Computed values

According to DFT-LDA, orthorhombic Ni$_{8}$InSn$_{2}$ in Immm has a calculated bandgap energy of 0.00 eV.

At the DFT (PBEsol) level, UFe4Si4 in I4/m (+3.6% (001) biaxial strain, out-of-plane dimension fixed) (remark: not the ground state) shows a calculated bandgap energy of 0.00 eV.

According to r2SCAN+rVV10, monoclinic CuNpI$_{6}$ in C2/m has a calculated bandgap energy of 0.44 eV.

At the r2SCAN meta-GGA level, monoclinic SbAsTe$_{3}$ in Pm (Pm ordered phase, 50% dissimilar pairs) shows a calculated bandgap energy of 0.21 eV.

At the HSE06 hybrid DFT level, trigonal Li$_{2}$TiN$_{2}$ in P$\bar{3}$m1 (uniaxially strained by +1.2% along [1$\bar{1}$00]) shows a calculated bandgap energy of 1.88 eV.

At the HSE06 hybrid DFT level, monoclinic Tl$_{3}$Cu$_{2}$O$_{4}$ in C2/c shows a calculated bandgap energy of 1.09 eV.

At the PBE0@PBE level, RbLiSe in P4/nmm (+1.2% uniaxial strain along [100]) shows a calculated bandgap energy of 4.08 eV.

At the optB86b-vdW level, antifluorite K$_{2}$Se in Fm$\bar{3}$m shows a calculated bandgap energy of 2.08 eV.

At the r2SCAN meta-GGA level, trigonal Ga$_{2}$Al$_{4}$P$_{5}$As in P3m1 (under biaxial strain of -4.5% in the (0001) plane) shows a calculated bandgap energy of 0.95 eV.

At the HSE06 hybrid DFT level, monoclinic KBi(NO$_{3}$)Cl$_{3}$ in P2$_{1}$/c shows a calculated bandgap energy of 4.79 eV.

At the PBEsol+D3(BJ) level, tetragonal CdPbSeTe in P4/nmm shows a calculated bandgap energy of 0.00 eV.

At the r2SCAN meta-GGA level, the (110) surface of tetragonal Ti$_{2}$MoAu in P4/mmm (film thickness 4.5 Å) shows a calculated bandgap energy of 0.00 eV.

According to HSE06 hybrid DFT, trigonal RuAu in P$\bar{3}$m1 has a calculated bandgap energy of 0.00 eV.

At the HSE12s level, NaLiTe in F-43m shows a calculated bandgap energy of 3.30 eV.

At the HSE06 hybrid DFT level, YCuSnTe3 in Cmcm shows a calculated bandgap energy of 0.91 eV.

At the HSE06 hybrid DFT level, monoclinic NiMnV$_{4}$O$_{12}$ in C2 shows a calculated bandgap energy of 2.72 eV.

At the HSE06 hybrid DFT level, the (100) surface of orthorhombic CuInS$_{2}$ in Pnma (film thickness 19.2 Å) shows a calculated bandgap energy of 1.65 eV. Experiment gives bulk CuInS2 (chalcopyrite, I-42d) a band gap of 1.5 eV (298 K).

According to r2SCANh, NaNb3O5F6 in P6322 has a calculated bandgap energy of 4.42 eV.

At the r2SCAN meta-GGA level, monoclinic Sc$_{2}$Ta in C2/m shows a calculated bandgap energy of 0.00 eV.

According to HSE06 hybrid DFT, wurtzite GaSb has a calculated bandgap energy of 0.71 eV. When GaSb (P63mc) is measured, the band gap is 0.84 eV (nanostructure, monochromated valence EELS onset).

According to HSE06 hybrid DFT, a random alloy of Ca3Ge0.619Sn0.381O in Pm-3m has a calculated bandgap energy of 0.44 eV.

According to evGW0@r2SCAN, tetragonal SrCaSn$_{2}$O$_{6}$ in P4/mmm (fixed BaCaSn$_{2}$O$_{6}$ cell) has a calculated bandgap energy of 3.58 eV.

According to r2SCAN meta-GGA, CsZn2SiAs3 in No. 131 has a calculated bandgap energy of 0.00 eV.

According to HSE06 hybrid DFT, monoclinic NaGeH in P2$_{1}$/m has a calculated bandgap energy of 0.60 eV.